Simulation summary

Compound & Space group & Case & measured & Theory & Result \\
\hline
rock-salt NiO & - & - & a = 4.178 Å (rock salt (B1), cubic description, powder X-ray diffraction) & DFT-PBEsol & lattice constant a 4.123 Å \\
Al$_{2}$Fe$_{2}$La$_{2}$C & C2/m & - & - & DFT-r2SCAN & lattice constant a 11.33 Å; lattice constant b 4.174 Å; lattice constant c 7.455 Å; density 5.669 g/cm³; mean distance to the nearest neighbour 2.228 Å; β of the conventional cell 130.8 ° \\
ordered W$_{1.5}$Mo$_{1.5}$Al & R32 & - & - & DFT-r2SCAN & lattice constant a 7.012 Å; lattice constant c 8.587 Å; density 12.17 g/cm³; mean distance to the nearest neighbour 2.551 Å; shortest distance between two atoms 2.479 Å \\
In2AlBAs4 & Amm2 & at 3 GPa & - & DFT-r2SCAN & lattice constant a 3.931 Å; lattice constant b 7.879 Å; lattice constant c 11.43 Å; density 5.320 g/cm³; mean distance to the nearest neighbour 2.305 Å; shortest distance from B to its first shell of neighbours 2.125 Å \\
ordered Ga$_{0.5}$Al$_{0.5}$N & Cm & (100) plane strained biaxially by +1.5% & - & DFT-r2SCAN & lattice constant a 11.52 Å; lattice constant b 3.194 Å; lattice constant c 5.527 Å; density 4.642 g/cm³; mean distance to the nearest neighbour 1.918 Å; shortest distance from Al to its first shell of neighbours 1.900 Å \\
ordered Sn$_{0.375}$Ge$_{0.25}$Si$_{0.375}$ & P3m1 & at 0.5 gigapascals & - & DFT-r2SCAN & lattice constant a 4.135 Å; lattice constant c 13.91 Å; density 4.719 g/cm³; mean distance to the nearest neighbour 2.506 Å; shortest distance from Ge to its first shell of neighbours 2.422 Å; longest distance from Ge to its first shell of neighbours 2.663 Å \\
AlCuS$_{2}$ & P$\bar{4}$m2 & - & AlCuS2 (chalcopyrite, I-42d): density = 3.47 g/cm³ & DFT-r2SCAN & lattice constant a 3.709 Å; lattice constant c 5.325 Å; density 3.505 g/cm³; mean distance to the nearest neighbour 2.279 Å; mean distance from Cu to its 4 nearest neighbours 2.292 Å \\
B20 CoSi & P213 & - & a = 4.443 Å (FeSi type (B20)) & PBE+D3 & lattice constant a 4.381 Å \\
CuCoO$_{3}$ & C2/m & - & - & DFT-r2SCAN & lattice constant a 4.901 Å; lattice constant b 8.298 Å; lattice constant c 5.274 Å; density 5.919 g/cm³; mean distance to the nearest neighbour 1.846 Å; β of the conventional cell 116.9 ° \\
Sn$_{4}$Au$_{3}$ & C2/m & - & - & DFT-PBEsol & lattice constant a 7.832 Å; lattice constant b 4.527 Å; lattice constant c 9.650 Å; density 10.75 g/cm³; mean distance to the nearest neighbour 2.796 Å; β of the conventional cell 105.8 ° \\
AuPt2Zn & I-4m2 & -3% biaxial strain in the (001) plane & - & DFT-r2SCAN & lattice constant a 3.896 Å; lattice constant c 8.016 Å; density 17.81 g/cm³; mean distance to the nearest neighbour 2.755 Å; shortest distance from Zn to its first shell of neighbours 2.755 Å; longest distance from Zn to its first shell of neighbours 2.795 Å \\
Ag$_{2}$Cu$_{3}$Rh$_{4}$ & Imm2 & - & - & DFT-PBEsol & lattice constant a 3.820 Å; lattice constant b 8.044 Å; lattice constant c 7.944 Å; density 11.13 g/cm³; mean distance to the nearest neighbour 2.591 Å \\
PdPtSi$_{2}$ & Pmc2$_{1}$ & - & - & DFT-r2SCAN & lattice constant a 3.544 Å; lattice constant b 6.046 Å; lattice constant c 5.582 Å \\
ordered Mg$_{0.75}$Cd$_{0.25}$F$_{2}$ & Cmmm & - & - & DFT-PBEsol & lattice constant a 6.685 Å; lattice constant b 6.769 Å; lattice constant c 6.350 Å; density 3.899 g/cm³; mean distance to the nearest neighbour 2.011 Å; shortest distance from Mg to its first shell of neighbours 1.972 Å \\
ordered Sn$_{0.25}$Ge$_{0.625}$Si$_{0.125}$ & Pm & As$_{Sn}$ (next to 2 Ge and 2 Si), 25% As-doped & - & DFT-r2SCAN & lattice constant a 6.757 Å; lattice constant b 4.089 Å; lattice constant c 7.190 Å; mean distance from the doped site to its 4 nearest neighbours 2.553 Å; change in volume per atom -1.858 % \\
anhydrite (CaSO$_{4}$) & Cmcm & ε_[100] = -1.6%, uniaxial & CaSO4 (Cmcm): a = 6.995, b = 6.245, c = 6.993 Å (diffraction, on the paper's own axes); unstrained CaSO4 (anhydrite, Cmcm): density = 2.98 g/cm³ (specific gravity) & DFT-r2SCAN & lattice constant a 6.894 Å; lattice constant b 6.230 Å; lattice constant c 7.015 Å; density 3.002 g/cm³; mean distance to the nearest neighbour 1.623 Å; shortest distance from S to its first shell of neighbours 1.478 Å \\
GaNb$_{2}$C MAX phase & - & - & a = 3.131 Å (Cr2AlC type), density = 7.73 g/cm³ & DFT-r2SCAN & lattice constant a 3.138 Å; lattice constant c 13.55 Å; density 7.690 g/cm³; mean distance to the nearest neighbour 2.345 Å \\
MgGeO$_{3}$ ilmenite & - & R$\bar{3}$ configuration, 25% heteroatomic pairs & MgGeO3 (ilmenite, R-3): a = 4.936, c = 13.76 Å (high-pressure form), density = 4.97 g/cm³ & DFT-HSE06 & lattice constant a 4.936 Å; lattice constant c 13.74 Å; density 4.981 g/cm³; mean distance to the nearest neighbour 1.891 Å \\
W$_{3}$NbSe$_{6}$Te$_{2}$ & Pm & - & - & r2SCAN+rVV10 & lattice constant a 5.884 Å; lattice constant b 3.402 Å; lattice constant c 13.37 Å \\
AlIn$_{2}$Se$_{4}$ & I$\bar{4}$ & - & - & DFT-r2SCAN & lattice constant a 6.134 Å; lattice constant c 10.91 Å; density 4.631 g/cm³; mean distance to the nearest neighbour 2.489 Å; shortest distance from In to its first shell of neighbours 2.609 Å; longest distance from In to its first shell of neighbours 2.827 Å \\
delafossite AlAgO$_{2}$ & R$\bar{3}$m & Y$_{Ag}$, 25% Y-doped & - & DFT-r2SCAN & lattice constant a 2.904 Å; lattice constant c 18.99 Å; mean distance from the doped site to its 2 nearest neighbours 2.182 Å; change in volume per atom 4.988 % \\
IrSe2 & Pnma & - & a = 20.94, b = 3.74, c = 5.93 Å (diffraction, on the paper's own axes) & rev-vdW-DF2 & lattice constant a 21.131 Å; lattice constant b 3.782 Å; lattice constant c 5.988 Å \\